CaV3O7 (Pnma, 44 atoms per cell, 206 K, diffraction) | experimental | cell volume 572 Å³
BaC6 (hexagonal stage-1 graphite intercalation compound, P63/mmc, 14 atoms per cell, x-ray diffraction) | experimental | cell volume 168 Å³
C10H9N3O2 (P21, 48 atoms per cell, 298 K, diffraction) | experimental | cell volume 478 Å³
NiAl2O4 (Fd-3m, 56 atoms per cell, powder XRD) | experimental | cell volume 522 Å³
SrPdF4 (KBrF4 type, I4/mcm, Z = 4) | experimental | cell volume 361 Å³
PuAl2 (MgCu2 type, Fd-3m, Z = 8, Al-rich limit) | experimental | cell volume 483 Å³
Ga3Te3I (Pnma, Z = 4, diffraction) | experimental | cell volume 895 Å³
FeTa2O6 (trirutile, P42/mnm, 18 atoms per cell, neutron powder diffraction) | experimental | cell volume 207 Å³
ErSeClO3 (Pnma, Z = 4, diffraction) | experimental | cell volume 432 Å³
CeRhC2 (P41, 16 atoms per cell, X-ray diffraction) | experimental | cell volume 235 Å³
DyAl3B4O12 (R32, hexagonal axes, 60 atoms per cell, 100 K, diffraction) | experimental | cell volume 541 Å³
AlPO4 (P3121, 18 atoms per cell, diffraction) | experimental | cell volume 232 Å³
NaTlO2 (α-NaFeO2 type, R-3m, hexagonal axes, Z = 3) | experimental | cell volume 160 Å³
Cd8Ag5 (I-43m, 52 atoms per cell, diffraction) | experimental | cell volume 988 Å³
Co (α, fcc, Fm-3m, 4 atoms per cell, above 422 C) | experimental | cell volume 45 Å³
KNiAsO4 (R-3, hexagonal axes, Z = 6, neutron powder diffraction) | experimental | cell volume 616 Å³
(NH4)2PtCl6 (K2PtCl6 type, Fm-3m, 68 atoms per cell) | experimental | cell volume 958 Å³
Cu2ZnSnSe4 (tetragonal, I-4, Z = 2, single crystal, grown by Bridgman method) | experimental | cell volume 367 Å³
TaC (NaCl type, Fm-3m, Z = 4) | experimental | cell volume 89 Å³
LiBiO2 (Ibam, 32 atoms per cell, diffraction) | experimental | cell volume 464 Å³
CoSb3 (skutterudite, Im-3, Z = 8, 298 K) | experimental | cell volume 737 Å³
LuIr (Pm-3m, 2 atoms per cell, diffraction) | experimental | cell volume 37 Å³
MgIn (NaBi type, P4/mmm, 2 atoms per cell) | experimental | cell volume 46 Å³
AgInSe2 (chalcopyrite, I-42d, Z = 4, 301 K, X-ray powder diffraction) | experimental | cell volume 435 Å³